Formula  Space group  Case  experiment  Functional  B0 [GPa]
Cu1 W1  P4/nmm  -  -  DFT-PBEsol  227
delafossite copper scandium oxide  R-3m  -  -  DFT-PBEsol  149
C1 Cd1 S3  R-3c  -  -  DFT-PBEsol  54
La1 Lu3 S4  Pm-3m  -  -  PET-OMat-S (machine-learned potential)  97
Co4 Hf1 Si4 Zr1  Cmmm  -  -  DFT-PBEsol  204
C2 Nb1 Si1  P63mc  -  -  PET-OMat-S (machine-learned potential)  184
I4 K2 Mg1  I4/mmm  -  -  PET-MAD-S 1.6 (machine-learned potential)  14
Co1 Ni1 Si2 W2  C2/m  -  -  DFT-r2SCAN  287
C2 Si1 Zr1  P3m1  -  -  DFT-r2SCAN  201
magnesium metagermanate  R-3c  -  MgGeO3 (ilmenite, R-3): bulk modulus = 195 GPa (diamond-anvil powder XRD)  PET-MAD-S 1.6 (machine-learned potential)  110
Co1 H2 Ni1  P4/mmm  -  -  DFT-r2SCAN  192
Mo2 O8 Pb1 Sr1  I-4  -  -  DFT-PBEsol  73
B1 Lu1 Ni4  P6/mmm  -  -  DFT-PBE  165
B2 In1 N3  P3m1  -  -  DFT (LDA)  245
Al1 Ru2 Ta1  P4/mmm  -  -  DFT-PBEsol  257
PtCuAl  P3m1  -  -  PET-OMat-S (machine-learned potential)  144
rock-salt gallium arsenide  -  -  GaAs (phase not stated): bulk modulus = 76.7 GPa (78 K, adiabatic)  DFT-r2SCAN  83
Ir1 Lu1 Zn1 Zr1  P4/nmm  -  -  DFT-r2SCAN  125
Pt1 Re1  Pmma  -  -  PET-OMAD-S (machine-learned potential)  321
Hg1 Mg1 S2  P-4m2  +2% (001) biaxial strain  -  DFT-PBEsol  55
2H-silicon carbide  P63mc  -  SiC (phase not stated): bulk modulus = 213 GPa (ceramic of density 3.12 g/cm3)  DFT-PBEsol  223
nickel  -  -  bulk modulus = 176 GPa (fcc, commercial purity)  DFT-r2SCAN  218
Be1 Li4 N2  R-3m  -  -  DFT-r2SCAN  73
Al2PAs  P-4m2  -  -  DFT-PBEsol  79
rock-salt lead selenide  Fm-3m  P = 8 GPa  PbSe (Fm-3m) at ambient pressure: bulk modulus = 54.1 GPa  DFT-PBE  80
Mo1 N3 Ta2  P-6  -  -  DFT-r2SCAN  311
Cl3 I1 Rb4  Pm-3m  -  -  DFT-PBEsol  14
rock-salt barium oxide  -  P = 6 GPa  BaO (Fm-3m) at ambient pressure: bulk modulus = 68.5 GPa  DFT-PBEsol  105
CsCl-type TiRe  -  -  -  PET-OMAD-S (machine-learned potential)  221
I1 Na3 O1  Pm-3m  -  -  DFT-PBEsol  32
Cu2 Sc1 Si2  I4/mmm  -  -  DFT-PBEsol  134
KLiS  P4/nmm  -  -  DFT-PBEsol  31